DFT results

We ran vdW-DF3-opt2 on cobalt diphosphide (#14) and found that its cell volume per atom is 13.0 Å3/atom.

We ran PBEsol on RbCdAs (P4/nmm) and found that its cell volume per atom is 28.6 Å3/atom.

We ran HSE06 on Mg3Sn3Se2Te4 (C2/m) (+1% uniaxial strain along [001]) and found that its cell volume per atom is 27.9 Å3/atom.

We ran r2SCAN on AuYSr (#129) and found that its cell volume per atom is 32.2 Å3/atom.

We ran r2SCAN on Bi2Ta4Zr2Na (#139) and found that its cell volume per atom is 22.5 Å3/atom.

We ran SCAN+rVV10 on Al2BPAs2 (#156) and found that its cell volume per atom is 19.0 Å3/atom.

We ran PBEsol on ordered Cs0.5Na0.5H (#160) and found that its cell volume per atom is 21.1 Å3/atom.

We ran HSE06 on Ta2NiS6 (#136) and found that its cell volume per atom is 19.3 Å3/atom.

We ran BLYP on Nb2GaP (R-3m) and found that its cell volume per atom is 18.3 Å3/atom.

We ran LDA on Sc2O (#186) and found that its cell volume per atom is 14.7 Å3/atom.

We ran r2SCAN on TcMn2O6 (#162) and found that its cell volume per atom is 9.6 Å3/atom.

We ran PET-OMat-S (machine-learned potential) on Rb2SrSn2Se4 (C2/m) and found that its cell volume per atom is 34.7 Å3/atom.

When CuK3Te2 (#167) is calculated with r2SCAN+rVV10, the cell volume per atom is 39.7 Å3/atom.

We ran AM05 on Al2CdB6 (#191) and found that its cell volume per atom is 9.3 Å3/atom.

When Hg7Cd8PtTe8S8 (P1) is calculated with r2SCAN+rVV10, the cell volume per atom is 29.2 Å3/atom.

We ran rev-vdW-DF2 on MoV2Te6 (#187) and found that its cell volume per atom is 26.0 Å3/atom.

We ran r2SCAN+U on PuCaO2Br (#11) and found that its cell volume per atom is 21.6 Å3/atom.

We ran r2SCAN on CuLaSrSi3 (#65) and found that its cell volume per atom is 21.9 Å3/atom.

We ran PBEsol on ordered TiP0.5Sb0.5 (#194) (-1% uniaxial deformation along [11-20]) and found that its cell volume per atom is 17.4 Å3/atom.

We ran PET-OMAD-S (machine-learned potential) on NbPt3 (P4/mmm) and found that its cell volume per atom is 15.4 Å3/atom. When NbPt3 (P21/m) is measured, the volume is 15.35 Å³/atom (diffraction).

We ran AM05 on CuNaSe (#67) (+1% equibiaxial strain in (001)) and found that its cell volume per atom is 25.0 Å3/atom. As measured, unstrained CuNaSe (P4/nmm) has a volume of 19.11 Å³/atom (diffraction).

We ran r2SCAN on MnBaAs (#129) and found that its cell volume per atom is 30.1 Å3/atom.

We ran r2SCAN+U+rVV10 on Ca3MnI8 (R-3m) and found that its cell volume per atom is 38.9 Å3/atom.

We ran r2SCAN on AlZn3La3 (#12) and found that its cell volume per atom is 25.4 Å3/atom.